DFT results

Q: What does HSE06 hybrid DFT give for CuNi₄Sc [F4̄3m] (under 4 GPa)?
A: The computed band gap is 0.00 eV.

Task: estimate the DFT (PBEsol) result for RbAlSi [P-6m2].
Answer: computed band gap 0.31 eV

Task: estimate the HSE06 hybrid DFT result for Bi-site Y in rhombohedral AlBiO₃ [R3c] (12.5% Y-doped).
Answer: computed widest gap near the Fermi level 4.374 eV and computed gap between filled and empty levels 4.374 eV

Q: What does HSE06 with spin–orbit coupling give for AgAuP3 [C2/m]?
A: The undoped Seebeck coefficient (300 K) is -310 μV/K, the undoped Seebeck coefficient (600 K) is -189 μV/K and the undoped Seebeck coefficient (900 K) is -154 μV/K.

Task: estimate the r2SCAN meta-GGA result for InSc₂RbS₄ [P6̄m2].
Answer: distance to the next valence band 0.71 eV

Task: estimate the r2SCAN meta-GGA result for Rb3Na2IrO6 [C2/m].
Answer: magnetic moment 0.17 μB per atom

Task: estimate the r2SCAN+rVV10 result for Bi₃AsTe₆ [R3m].
Answer: vibrational free energy (50 K) 14 meV/atom, vibrational free energy (100 K) 5 meV/atom, vibrational free energy (200 K) -30 meV/atom, vibrational free energy (298 K) -76 meV/atom, vibrational free energy (600 K) -261 meV/atom and vibrational free energy (1000 K) -568 meV/atom

Q: What does derived from AMSET without the carriers' screening of phonons (r2SCAN's bands fitted to HSE06's, with spin-orbit coupling), and from the phonons' Boltzmann equation (r2SCAN) give for ScBi₃S₆ [R3̄]?
A: The peak figure of merit with holes at 900 K for the lattice scaled from 300 K is 0.533.

Q: What does r2SCAN+U+rVV10 give for Fe₂MnKBr₈ [P1]?
A: The energy above hull is 69 meV/atom and the density is 3.76 g/cm³.

Task: estimate the r2SCAN+rVV10 result for a-Hf18.1Al12.8Zr4.6O64.5 (remark: a learned potential made the glass).
Answer: density 7.06 g/cm³

Q: What does r2SCAN meta-GGA give for Lu₂Sr₃O₆ [I4/mmm]?
A: The bulk modulus is 102 GPa.

Task: estimate the r2SCAN+rVV10 result for BaMo3Te3 [P63/m].
Answer: mean Bader basin volume (Ba) 27.2 Å³, mean Bader basin volume (Mo) 15.6 Å³ and mean Bader basin volume (Te) 35.9 Å³

Task: estimate the r2SCAN meta-GGA result for DyAlO3 [Pnma].
Answer: electron mass (along a) 1.0 m_e, electron mass (along b) 2.2 m_e and electron mass (along c) 4.3 m_e

Task: estimate the r2SCAN meta-GGA result for Ga₂PbS₄ [Fddd].
Answer: computed band gap 2.77 eV
Experimentally, it has a band gap of 2.38 eV (orthorhombic).

Q: What does r2SCAN+SOC give for a neutral Ir vacancy in NiIrCa [C2/m] (36-atom supercell, referenced to the pure elements) (remark: doubtful: it includes the strain energy of another functional's geometry)?
A: The formation energy is 2.08 eV.

Q: What does r2SCAN meta-GGA give for Al₃Pd₂Ti [P4/mmm]?
A: The phonon-limited resistivity at 300 K is 17.8 μΩ cm.

Task: estimate the r2SCAN meta-GGA result for Al₅CuCo₂Ti₂ [P4/mbm].
Answer: plasma frequency 2.33 eV, rms Fermi velocity 2.89 ×10⁵ m/s, resistivity times mean free path 28.3 ×10⁻¹⁶ Ω m², lowest plasma frequency 2.26 eV, highest plasma frequency 2.47 eV and resistivity times mean free path along best axis 23.8 ×10⁻¹⁶ Ω m²

Q: What does HSE06 hybrid DFT give for K3LuSi3O9 [Pmn21]?
A: The computed least direct gap is 5.52 eV, the computed band gap with spin-orbit coupling is 5.52 eV and the computed least direct gap with spin-orbit coupling is 5.52 eV.

Q: What does r2SCAN with spin–orbit coupling give for Ba2AlTe4 [P21/m] (remark: The undoped crystal's own electrons and holes change the coefficient by 10 μV/K or more up to 10²⁰ per cm³ at 300 K, up to 10²¹ at 600 K and up to 10²¹ at 900 K, and the second set's often at heavier doping and lower temperature too. Those values, of which some even have their sign reversed, hang on the overlap, and on giving electrons and holes the same relaxation time. r2SCAN can close a real gap. HSE06 gives these bands no gap)?
A: The undoped Seebeck coefficient with scattering by density of states (300 K) is 0 μV/K, the undoped Seebeck coefficient with scattering by density of states (600 K) is 0 μV/K and the undoped Seebeck coefficient with scattering by density of states (900 K) is -1 μV/K.

Q: What does r2SCAN with HSE06 band edges give for Ba-site Ho in Ba₇ZrB₆O₁₈ [R3̄] (3a (0, 0, 0)) (remark: further charges may be stable)?
A: The unpaired electrons outside 4f shells (charge +1) is 0.00 and the unpaired electrons outside 4f shells (charge 0) is 1.

Task: estimate the r2SCAN meta-GGA result for V₅Ge₃ [P6₃/mcm].
Answer: volume 14.3 Å³ per atom
Experimentally, V5Ge3 (P63/mcm) has a volume of 14.23 Å³/atom (diffraction).

Task: estimate the r2SCAN meta-GGA result for Al₃PtSc₃Si₂ [P6̄2m].
Answer: quadrupole coupling size (Al) 5.32 MHz, highest NQR line (Al) 1.51 MHz, field gradient Vzz (Si) -2.31 ×10²¹ V/m² and field gradient's asymmetry (Si) 0.00

Task: estimate the r2SCAN+rVV10 result for PtSn(101̄1)/MnO(100) (remark: this method failed a lab check: work of separation).
Answer: work of separation 1.38 J/m²

Q: What does HSE06+D3(BJ) give for Sb₃GaSeS₃Te₂ [Cm] (remark: doubtful: it includes the strain energy of another functional's geometry)?
A: The energy of mixing from Sb3GaSe4Te2 and Sb3GaS4Te2 in the Cm structure is -1.307 meV/atom.

Task: estimate the HSE06 hybrid DFT result for Ti₂PaO₆ [P3̄1m].
Answer: sizes of the largest moments within atomic spheres (Ti) 0.31 μB

Q: What does PET-OMat-S (machine-learned potential) give for Ag₈SbP₂ [C2/m]?
A: The formation energy is 0.11 eV per atom.

Task: estimate the r2SCAN meta-GGA result for Co₂MgS₄ [Fd3̄m].
Answer: mean Bader basin volume (Mg) 6.3 Å³, mean Bader basin volume (Co) 9.4 Å³ and mean Bader basin volume (S) 22.8 Å³

Task: estimate the r2SCAN meta-GGA result for InCu₂ [Cmcm] (+1% (001) biaxial strain).
Answer: volume 15.1 Å³ per atom

Task: estimate the r2SCAN meta-GGA result for RhNi₃Ca₂As₄ [P4̄m2].
Answer: mean Bader charge (Ca) 1.41 e, mean Bader charge (Ni) -0.10 e, mean Bader charge (Rh) -0.44 e and mean Bader charge (As) -0.52 e

Q: What does HSE06 hybrid DFT give for Sr2LaMn2O7 [I4mm] (spins ferromagnetic)?
A: The largest spin moment on one atom is 3.502 μB.
When Sr2LaMn2O7 (bilayer Ruddlesden-Popper, tetragonal, type-A AFM, I4/mmm) is measured, the ordered moment is 2.63 μB (for Mn, 20 K, single crystal neutron diffraction).

Q: What does r2SCAN+U give for Lu3Ni5O12 [Ia-3d]?
A: The electrons per atom (filled shells, Lu 5d) is 1.1, the band centre from the valence band top (filled shells, Lu 5d) is -3.68 eV, the electrons per atom (filled shells, Lu 4f) is 14, the band centre from the valence band top (filled shells, Lu 4f) is -2.50 eV, the electrons per atom (filled shells, Ni 3d) is 8.0 and the band centre from the valence band top (filled shells, Ni 3d) is -4.09 eV.

Q: What does HSE06 with spin–orbit coupling give for holes in ZnGe₂F₆ [C2/c]?
A: The Seebeck coefficient at 600 K (doping 1e+18 per cm³) is 667 μV/K, the Seebeck coefficient at 600 K (doping 1e+19 per cm³) is 469 μV/K, the Seebeck coefficient at 600 K (doping 1e+20 per cm³) is 274 μV/K and the Seebeck coefficient at 600 K (doping 1e+21 per cm³) is 98 μV/K.